Computed values

Task: estimate the r2SCAN+U result for triclinic Li9Mn10O20 (P-1).
Answer: shear modulus 64 GPa and Young's modulus 159 GPa

Task: estimate the GFN1-xTB (tight binding) result for gamma-trisilicon tetranitride (Fd-3m) (+0.8% uniaxial strain along [110]).
Answer: mean electron effective mass 1.05 m_e
When Si3N4 (amorphous) is measured, the electron mass is 0.5 m_e (film, approximate value).

Q: What does r2SCAN give for tetragonal Zr4PtAl (I422)?
A: The permittivity at 633 nm (ε1) is -8.0 and the permittivity at 633 nm (ε2) is 17.

Q: What does r2SCAN give for monoclinic Sc5BiSiSe3S2 (Cm)?
A: The mean distance from the Bi site to its 6 nearest neighbours is 3.065 Å.

Q: What does r2SCAN with HSE06 band edges give for a Na(Ta) center in B-ditantalum pentoxide?
A: The transition level above valence band (0/-1) is 1.69 eV and the transition level below conduction band (0/-1) is 3.00 eV.

Q: What does r2SCAN+rVV10 with HSE06 band edges give for Ge(110) [Fd-3m]/GaAs(110) [F-43m]?
A: The valence offset (film less substrate) is 0.589 eV and the conduction offset (film less substrate) is -0.0463 eV.
Measurements on the interface of GaAs with Ge find a valence band offset of 0.54 eV (in size, (100) face, Ge grown on (1x1)As GaAs at 425 C, XPS) and a conduction band offset of 0.15 eV (in size, 298 K, current-voltage).

Q: What does HSE06 give for tetragonal cupric sulfate (P-42c)?
A: The computed least direct gap is 3.37 eV.

Task: estimate the r2SCAN result for amorphous Si0.6La0.4O1.8 on 4H-SiC (remark: a learned potential made the glass).
Answer: insulator density 4.076 g/cm³ and insulator's optical permittivity 2.962

Q: What does PBEsol give for hexagonal Ti4GaC2As (P-6m2)?
A: The phonon-limited resistivity at 300 K is 41.1 μΩ cm.

Task: estimate the r2SCAN+U result for Cs2U3TaO12 (C2/m).
Answer: electrons per atom (filled shells, Cs 5p) 6.0, band centre from the valence band top (filled shells, Cs 5p) -7.63 eV, electrons per atom (filled shells, U 6d) 1.6, band centre from the valence band top (filled shells, U 6d) -4.06 eV, electrons per atom (filled shells, U 5f) 2.4 and band centre from the valence band top (filled shells, U 5f) -2.49 eV

Task: estimate the r2SCAN result for monoclinic Ca2Ru2B2C (C2/m).
Answer: electrons per atom (filled shells, Ru 4d) 7.2, band centre from the Fermi level (filled shells, Ru 4d) -3.60 eV, electrons per atom (filled shells, B 2p) 2.6, band centre from the Fermi level (filled shells, B 2p) -2.95 eV, electrons per atom (filled shells, C 2p) 3.3 and band centre from the Fermi level (filled shells, C 2p) -4.17 eV

Task: estimate the r2SCAN+rVV10 result for trigonal Li2ReBr6 (P-31m) (remark: not the ground state).
Answer: net magnetic moment 0.33 μB/atom

Q: What does r2SCAN give for a Re(Ti) center in LN-type zinc metatitanate (1 in 8)?
A: The computed widest gap near the Fermi level is 1.531 eV and the computed gap between filled and empty levels is 1.267 eV.
In the lab, undoped ZnTiO3 (R-3) shows a band gap of 3.1 eV.

Task: estimate the r2SCAN result for rocksalt lithium fluoride.
Answer: r2SCAN gap without the coupling 10.33 eV
In experiments on it, the optical gap is 12.61 eV (at an unstated temperature).

Task: estimate the r2SCAN result for tetragonal Ca2Pt4ZnAl3 (P-4m2).
Answer: reflectance (450 nm) 57 %, reflectance (550 nm) 65 %, reflectance (633 nm) 67 % and reflectance (650 nm) 68 %

Task: estimate the r2SCAN result for tetragonal Mg5In2Al (I4/mmm).
Answer: states at the Fermi level per eV per atom of its element (In 5s) 0.096, states at the Fermi level per eV per atom of its element (In 5p) 0.41 and states at the Fermi level per eV per atom of its element (Al 3p) 0.54